When Fe$_3$GaSn$_2$ (P6/mmm) is calculated with r²SCAN, the d ln M/d ln V is 0.91 and the bulk modulus is 107 GPa.
When Na$_2$CePa$_2$Se$_6$ (C2/m) is calculated with r2SCAN+rVV10, the E$_f$ is -1.66 eV/atom.
When Y4AuTe2S (P2/m) is calculated with r2SCAN+rVV10, the shear modulus is 35.6 GPa, the Young's modulus is 91.3 GPa, the Poisson's ratio ν is 0.28, the ρ$_{calc}$ is 6.62 g cm⁻³, the bulk modulus is 70.5 GPa and the universal anisotropy index A^U is 1.4.
Measurements on unstrained LiNbO3 (R-3) find a highest zone-centre phonon of 738 cm⁻¹ (powder, Raman scattering). When ilmenite-type lithium metaniobate (R$\bar{3}$) (+1.5% shear strain between [1-100] and [11-20]) is calculated with r²SCAN (remark: without LO-TO splitting), the top zone-centre optical mode is 790 cm-1.